Task: estimate the PET-OMat-S (machine-learned potential) result for Li2CuGe (space group F-43m).
Answer: E_f -0.34 eV per atom

Task: estimate the r2SCAN+rVV10 result for Fr2PoI4Br2 (space group I4/mmm).
Answer: E_f -1.09 eV per atom

Q: What does r2SCAN+rVV10 give for Pb2(OH)Cl3·4H2O (space group P1) (no spin)?
A: The E_f is -1.16 eV per atom.

Q: What does r2SCAN+U give for NiCoF4 (space group I41md)?
A: The E_f is -2.34 eV per atom.

Task: estimate the LAK result for GaInBP3 (space group P3m1) (remark: doubtful: it includes the strain energy of another functional's geometry).
Answer: E_f -0.12 eV per atom

Task: estimate the r2SCAN0 result for LiBF4 (space group Pmn21).
Answer: E_f -3.27 eV per atom
In experiments on LiBF4 (P3121), the formation enthalpy is -1839 kJ/mol (298 K, reaction calorimetry).

Task: estimate the DFT (r2SCAN) result for Cr2Ru2C (space group P-3m1) (ISPIN = 1).
Answer: E_f 0.08 eV per atom

Q: What does DFT (r2SCAN) give for NiIr5Si4 (space group P-3m1)?
A: The E_f is -0.64 eV per atom.